DFT results

## Ag2 C1 Ti2 (R3̄m)
PBEsol+DMFT results
Sommerfeld coefficient γ: 6.645 mJ/(mol K²)

## Ca1 F1 P1 Zn1 (P4/nmm)
DFT-r2SCAN results
phonon entropy at 50 K: 8.0 J/(mol K)
phonon entropy at 100 K: 31.2 J/(mol K)
phonon entropy at 200 K: 77.6 J/(mol K)
phonon entropy at 298 K: 112.4 J/(mol K)
phonon entropy at 600 K: 178.4 J/(mol K)
phonon entropy at 1000 K: 228.4 J/(mol K)

## γ''-NbNi3 (I4/mmm)
DFT-r2SCAN results
phonon entropy at 50 K: 4.8 J/(mol K)
phonon entropy at 100 K: 28.8 J/(mol K)
phonon entropy at 200 K: 78.8 J/(mol K)
phonon entropy at 298 K: 114.4 J/(mol K)
phonon entropy at 600 K: 181.6 J/(mol K)
phonon entropy at 1000 K: 232.0 J/(mol K)

## Ge1 Ir2 Y2 (C2/c)
DFT-r2SCAN results
energy above the convex hull: 5 meV atom⁻¹
cohesive energy of the solid: 6.22 eV/atom
DOS at E_F: 0.66 per eV per atom
γ_band: 7.80 mJ/(mol K²)
mass per unit volume: 10.49 g cm⁻³
formation energy with SOC: -0.940 eV/atom

## wurtzite InSb (P6₃mc)
r2SCAN+rVV10 results
300 K volume: 34.84 Å³/atom
crystal density (300 K): 5.64 g cm⁻³
static-lattice bulk modulus: 46 GPa
bulk modulus at 0 K: 45 GPa
bulk modulus at room temperature: 45 GPa
Cp at room temperature: 48.4 J/(mol K)
experimental value: InSb (F-43m): volume = 33.98 Å³/atom (diffraction), bulk modulus = 46.9 GPa, heat capacity = 49.6 J/(mol K) (300 K, listed as cv); InSb (cubic, F-43m): density = 5.775 g/cm³ (300 K)

## MgCd2C3N6 (C2/m)
PET-OMAD-S (machine-learned potential) results
average linear thermal expansion coefficient at room temperature: 10.13 ×10⁻⁶ K⁻¹
mode-averaged Grüneisen parameter at room temperature: 1.135
heat capacity at room temperature under constant pressure: 209.3 J/(mol K)
S(298.15 K): 231.7 J/(mol K)

## CuNi2S3 (Fdd2)
DFT-r2SCAN results
energy above the convex hull: 43 meV atom⁻¹
cohesive energy of the solid: 4.06 eV/atom
DOS at E_F: 0.63 per eV per atom
γ_band: 9.00 mJ/(mol K²)
mass per unit volume: 4.62 g cm⁻³

## In3 Ti6 Zn1 (P2₁/m)
DFT-r2SCAN results
energy above the convex hull: 41 meV atom⁻¹
cohesive energy of the solid: 3.89 eV/atom
DOS at E_F: 0.43 per eV per atom
γ_band: 10.1 mJ/(mol K²)
mass per unit volume: 6.35 g cm⁻³

## Ir1 Ni2 Y6 (Immm)
DFT-r2SCAN results
energy above the convex hull: 45 meV atom⁻¹
cohesive energy of the solid: 4.97 eV/atom
DOS at E_F: 0.75 per eV per atom
γ_band: 15.84 mJ/(mol K²)
mass per unit volume: 6.57 g cm⁻³
formation energy with SOC: -0.392 eV/atom

## As1 Ga3 N1 P1 (Imm2)
PET-OMAD-S (machine-learned potential) results
lowest zone-center optical phonon frequency (negative if imaginary): 75.77 1/cm
average linear thermal expansion coefficient at room temperature: 6.170 ×10⁻⁶ K⁻¹
mode-averaged Grüneisen parameter at room temperature: 0.851
heat capacity at room temperature under constant pressure: 130.98 J/(mol K)
S(298.15 K): 162.36 J/(mol K)

## Cr2 Mo1 N6 W2 Zr1 (P312)
PBEsol+DMFT results
Sommerfeld coefficient γ: 22.73 mJ/(mol K²)

## Ge6 Ti5 Zr5 (Amm2)
DFT-r2SCAN results
energy above the convex hull: 12 meV atom⁻¹
cohesive energy of the solid: 5.54 eV/atom
DOS at E_F: 0.49 per eV per atom
γ_band: 18.6 mJ/(mol K²)
mass per unit volume: 6.60 g cm⁻³

## Gd6H2C3O (C2/m)
DFT-r2SCAN results
energy above the convex hull: 9 meV atom⁻¹
cohesive energy of the solid: 5.48 eV/atom
DOS at E_F: 0.20 per eV per atom
γ_band: 5.8 mJ/(mol K²)
mass per unit volume: 8.40 g cm⁻³

## non-crystalline (HfO₂)₀.₆₄₅(Sc₂O₃)₀.₀₉₃(ZrO₂)₀.₁₆₄(SiO₂)₀.₀₉₈
r2SCAN+rVV10 results
remark: a learned potential made the glass
S_vib at room temperature: 2.30 k_B per atom
zero point energy E_ZP: 71.1 meV atom⁻¹

## Ca3 Ni2 Si4 (C2/m)
DFT-r2SCAN results
energy above the convex hull: 43 meV atom⁻¹
cohesive energy of the solid: 4.39 eV/atom
DOS at E_F: 0.33 per eV per atom
γ_band: 7.11 mJ/(mol K²)
mass per unit volume: 3.28 g cm⁻³

## Cd1 In1 P1 Te1 (R3m)
DFT-r2SCAN results
lowest zone-center optical phonon frequency (negative if imaginary): 37.74 1/cm
average linear thermal expansion coefficient at room temperature: 5.802 ×10⁻⁶ K⁻¹
mode-averaged Grüneisen parameter at room temperature: 0.686
heat capacity at room temperature under constant pressure: 94.68 J/(mol K)
S(298.15 K): 157.80 J/(mol K)